With r²SCAN, we obtain for InGeTe3 [R-3, No. 148] a bulk modulus of 19 GPa.
With r2SCAN+rVV10, we obtain for Sr2Al2Br [R-3m, No. 166] a volume of 29.9 Å³ per atom.
With r²SCAN, we obtain for V5IrPt4 [P4/mmm] a shear modulus of 136 GPa, a Young's modulus of 341 GPa, a Poisson ratio of 0.25, a density of 14.4 g/cm³, a hydrostatic bulk modulus of 230 GPa and a universal anisotropy index of 0.79.
Measurements on PdGe (Pnma) find a volume of 15.75 Å³/atom (diffraction). Calculations on orthorhombic palladium monogermanide with MACE-MPA-0 (machine-learned potential) yield a volume of 16.5 Å³ per atom.
Calculations on ZrNbAu2Ge4 [P4mm] with r²SCAN yield an electrons per atom (filled shells, Zr 4d) of 3.2, a band centre from the Fermi level (filled shells, Zr 4d) of -2.42 eV, an electrons per atom (filled shells, Nb 4d) of 4.4, a band centre from the Fermi level (filled shells, Nb 4d) of -2.56 eV, an electrons per atom (filled shells, Au 5d) of 9.6 and a band centre from the Fermi level (filled shells, Au 5d) of -5.08 eV.
Calculations on Ba3CdO4 [Cmmm, No. 65] (on the lattice of Ba3SrO4) with HSE06 yield a calculated band gap of 2.57 eV.
Calculations on Sb2S3 (antimony(III) sulfide) [C2/m, No. 12] (at 300 K) with r2SCAN+rVV10 yield a lattice thermal conductivity within one 100 nm grain (a) of 0.81 W/(m K), a lattice thermal conductivity within one 100 nm grain (b) of 3.7 W/(m K) and a lattice thermal conductivity within one 100 nm grain (c) of 0.39 W/(m K).
With r²SCAN, we obtain for SrNi2Si [Pmmn, No. 59] a shear modulus of 32.1 GPa, a Young's modulus of 84.8 GPa, a Poisson ratio of 0.32, a density of 5.27 g/cm³, a hydrostatic bulk modulus of 76.4 GPa and a universal anisotropy index of 2.5.